{"compound": "NaLa2Al3Hf2O12", "space_group": "I41/acd", "method": "PBEsol ΔSCF, scaled to measurement", "estimated lowest 4f→5d absorption energy of Ce³⁺ [eV]": 2.96}
{"compound": "Y7H2O7F5", "space_group": "R3", "method": "r²SCAN+U ΔSCF, scaled to measurement", "estimated lowest 4f→5d absorption energy of Ce³⁺ [eV]": 2.61}
{"compound": "Gd(OH)2Cl", "space_group": "P21/m", "method": "PBEsol ΔSCF, scaled to measurement", "estimated lowest 4f→5d absorption energy of Ce³⁺ [eV]": 3.92}
{"compound": "LiBa4Lu3H6O6", "space_group": "Im-3m", "method": "r²SCAN+U ΔSCF, scaled to measurement", "estimated lowest 4f→5d absorption energy of Ce³⁺ [eV]": 2.09}
{"compound": "BaInI3", "space_group": "P21/c", "method": "r²SCAN+U ΔSCF, scaled to measurement", "estimated lowest 4f→5d absorption energy of Ce³⁺ [eV]": 2.94}
{"compound": "YMgPO2N2", "space_group": "Pnma", "method": "PBEsol ΔSCF, scaled to measurement", "estimated lowest 4f→5d absorption energy of Ce³⁺ [eV]": 2.92}